{"compound": "VAu4", "space_group": "I4/m", "lab value": "a = 6.4, c = 3.98 Å (Ni4Mo type)", "method": "GGA-PBEsol", "unit-cell parameter a [Å]": 6.399, "c-axis lattice parameter [Å]": 3.977, "D_calc [g/cm^3]": 17.11, "mean nearest-neighbour (NN) spacing [Å]": 2.797, "minimum interatomic distance [Å]": 2.791}
{"compound": "tetragonal LiF·2H2O", "space_group": "I-42d, #122", "method": "DD-r²SCANH", "theoretical band-gap energy [eV]": 11.97}
{"compound": "L21 SmCu2In", "method": "r2SCAN meta-GGA", "E_f [eV atom⁻¹]": -0.36}
{"compound": "A15 Ta", "system": "(0 0 1) surface, 5.9 Å thick", "lab value": "Ta (bcc, Im-3m): mean surface energy = 2.9 J/m² (best value, extrapolated to 0 K)", "method": "PET-OMat-S (machine-learned potential)", "γ_surf [J/m²]": 2.47}
{"compound": "tetragonal CaLa5In2", "space_group": "I4/mmm, #139", "method": "isotropic Eliashberg theory in PBEsol", "superconducting critical temperature Tc from the isotropic Eliashberg equations [K]": 6.0}
{"compound": "Ta2IrCu", "space_group": "I4/mmm", "method": "SevenNet-0 (machine-learned potential)", "cell volume per atom [Å^3/atom]": 15.6}
{"compound": "Ir2Pt7B", "space_group": "R3m", "method": "r2SCAN meta-GGA", "D_calc [g/cm^3]": 20.50, "density of states at the Fermi level [per eV per atom]": 1.45}
{"compound": "orthorhombic RbBa2Ge2Cl", "space_group": "Cmmm, #65", "method": "r2SCAN meta-GGA", "net spin moment [Bohr magnetons per atom]": 0.00}
{"compound": "SrLaF5", "space_group": "P4/mmm", "method": "r²SCANh", "theoretical direct gap Eg^dir [eV]": 7.11, "D_calc [g/cm^3]": 5.56, "energy relative to competing phases [meV per atom]": 100}
{"compound": "2H-SnS2", "space_group": "P-3m1, #164", "system": "(0001) biaxial strain, ε = -1%", "lab value": "unstrained SnS2 (P-3m1): bulk modulus = 27.9 GPa", "method": "PBE+D3(BJ)", "K0 [GPa]": 38}
{"compound": "cubic BAs", "space_group": "F-43m, #216", "system": "-2.25% uniaxial strain parallel to [110]", "lab value": "unstrained BAs (zinc blende, F-43m): highest zone-centre phonon = 698 cm⁻¹ (single crystal, 294 K, Raman spectroscopy)", "method": "GGA-PBEsol", "remark": "without LO-TO splitting", "highest phonon wavenumber at q = 0 (without LO–TO splitting) [1/cm]": 712}
{"compound": "YCuSe2", "space_group": "P3m1", "method": "HSE06 hybrid DFT", "E_f [eV atom⁻¹]": -1.45}
{"compound": "α-quartz SiO2", "system": "+3.6% uniaxial strain parallel to [0001]", "method": "PBEsol+D3", "ΔE vs. the undeformed cell [meV per atom]": 5.747, "longitudinal stress in uniaxial tension (+) or compression (−) [GPa]": 4.226}
{"compound": "monoclinic Na2Ti6O13", "space_group": "C2/m, #12", "method": "r2SCAN meta-GGA", "D_calc [g/cm^3]": 3.51, "cohesion energy [eV atom⁻¹]": 6.36}
{"compound": "monoclinic CaHg2B6O12", "space_group": "C2, #5", "method": "HSE06 hybrid DFT", "theoretical direct gap Eg^dir [eV]": 5.29, "theoretical band-gap energy (incl. SOC) [eV]": 5.14, "D_calc [g/cm^3]": 4.45, "energy relative to competing phases [meV per atom]": 39}
{"compound": "tetragonal Mn6ZnGeC2", "space_group": "P4/mmm, #123", "system": "+0.5% uniaxial strain parallel to [001]", "method": "r2SCAN meta-GGA", "mean density of states in a window of roughly ±0.2 eV centred on EF [states/eV per atom]": 0.576, "spin polarization near the Fermi level [%]": -27.23, "maximum atom-resolved spin moment [μ_B]": 2.498}
{"compound": "rhombohedral RbCoMn3O8", "space_group": "R3m, #160", "method": "r²SCAN+rVV10", "D_calc [g/cm^3]": 3.92, "energy relative to competing phases [meV per atom]": 30, "cohesion energy [eV atom⁻¹]": 4.97}
{"compound": "trigonal Sb2Te3", "space_group": "P-3m1, #164", "method": "r2SCAN meta-GGA", "net spin moment [Bohr magnetons per atom]": 0.00}
{"compound": "Sr2MnAlO5", "space_group": "Ima2", "system": "transition: Néel", "method": "r²SCAN+U fit to orders, Monte Carlo", "Néel temperature TN from a fit to the energies of magnetic orderings [K]": 40}
{"compound": "antiperovskite Sr3SnO", "lab value": "a = 5.12 Å (perovskite type, X-ray diffraction), density = 4.78 g/cm³ (perovskite type)", "method": "GGA-PBEsol", "unit-cell parameter a [Å]": 5.100, "D_calc [g/cm^3]": 4.977, "mean nearest-neighbour (NN) spacing [Å]": 2.761, "Sn–neighbour distance averaged over the 12 closest atoms [Å]": 3.606}
{"compound": "trigonal YAgCd2Te4", "space_group": "P3m1, #156", "method": "r²SCAN+rVV10", "D_calc [g/cm^3]": 5.87, "cohesion energy [eV atom⁻¹]": 3.30}
{"compound": "tetragonal Au", "space_group": "I4/mmm, #139", "lab value": "Au (Fm-3m): volume = 16.96 Å³/atom (diffraction)", "method": "GGA-PBEsol", "cell volume per atom [Å^3/atom]": 17.0}
{"compound": "cubic AgCuAl2", "space_group": "Fm-3m, #225", "method": "PET-OMAD-S (machine-learned potential)", "remark": "doubtful: the cell is unstable against strain in DFT", "C11 [GPa]": 87.16, "C12 [GPa]": 114.0, "C44 [GPa]": 28.70}
{"compound": "tetragonal Ta5Ge3", "space_group": "I4/mcm, #140", "method": "r2SCAN meta-GGA", "rms group velocity of electrons at the Fermi energy [10⁵ m/s]": 5.23}